r²SCAN predicts that tetragonal AuCs5I4 (space group I4/mmm) has a lowest optical phonon at the zone centre (negative if imaginary) of 11.06 cm⁻¹, a mean electronic relative permittivity of 2.766, a long-wavelength refractive index (mean over directions) of 1.663 and a birefringence (extraordinary less ordinary index) of -0.003.
PET-OMat-S (machine-learned potential) gives Nb3W5 (space group Im-3m) (on the lattice of V3W5) a lowest optical phonon at the zone centre (negative if imaginary) of 158.6 cm⁻¹.
r2SCAN+D3(BJ) gives monoclinic FI2KSn (space group P2_1/m) ((001) in-plane biaxial strain of +1.5%) a lowest optical phonon at the zone centre (negative if imaginary) of 34.67 cm⁻¹.
GGA-PBEsol gives scheelite-type BaWO4 (space group I41/a) (+1% biaxial strain in the (001) plane) a lowest optical phonon at the zone centre (negative if imaginary) of 61.06 cm⁻¹, a mean electronic relative permittivity of 3.530, a long-wavelength refractive index (mean over directions) of 1.879 and a birefringence (extraordinary less ordinary index) of 0.002. When unstrained BaWO4 (I41/a) is measured, the refractive index is 1.84.
r²SCAN predicts that orthorhombic Hg2MgSeTe3Zn (space group Pmm2) has a lowest optical phonon at the zone centre (negative if imaginary) of 22.79 cm⁻¹.
MACE-MPA-0 (machine-learned potential) predicts that tetragonal Al5Co4Nb (space group P4/mmm) has a lowest optical phonon at the zone centre (negative if imaginary) of 93.63 cm⁻¹.
r²SCAN gives rhombohedral Cs2F6RbRh (space group R-3) (remark: doubtful: this method may have relaxed the cell to another structure than the given one) a lowest optical phonon at the zone centre (negative if imaginary) of 32.71 cm⁻¹ and a mean electronic relative permittivity of 2.409.
r²SCAN predicts that orthorhombic Ca2EuZn2 (space group Cmmm) has a lowest optical phonon at the zone centre (negative if imaginary) of 58.77 cm⁻¹.